Computed values

Crystal	Space group	System	Method	Electronic heat capacity coefficient γ [mJ/(mol K²)]	measured
Ni5Ge	C2/m	(100) surface, 11.0 Å film	PBEsol+DMFT	39.822	-
(10-10) Ni6Zn2Ge surface	P-62m, No. 189	film thickness 5.9 Å	PBEsol+DMFT	31.284	-
VHfS3Se	P3m1	-	PBEsol+DMFT	30.132	-
B2 Mo0.5W0.5 (MoW)	-	-	PBEsol+DMFT	2.906	-
TaMoSi2C4	P3m1, No. 156	at a pressure of 6 GPa	PBEsol+DMFT	7.368	-
Si2HfVN4	R3m	-	PBEsol+DMFT	26.776	-
NiAu5Ag2	I4/mmm, No. 139	-	PBEsol+DMFT	11.768	-
Y2Co5P2	P4/mmm, No. 123	-	PBEsol+DMFT	24.705	-
ScTiW4	F-43m, No. 216	-	PBEsol+DMFT	10.086	-
CoCu5	P4/mmm, No. 123	under uniaxial strain of +2.25% in the [001] direction	PBEsol+DMFT	36.000	-
SrNi2As2	I4/mmm, No. 139	ε_biax = +3% in the (100) plane	PBEsol+DMFT	8.085	SrNi2As2 (I4/mmm): Sommerfeld coefficient = 8.7 mJ/(mol K²) (from 0.7 to 3 K, from the heat capacity, on a single crystal)
Mg3HfNi4	P4/mmm, No. 123	-	PBEsol+DMFT	14.416	-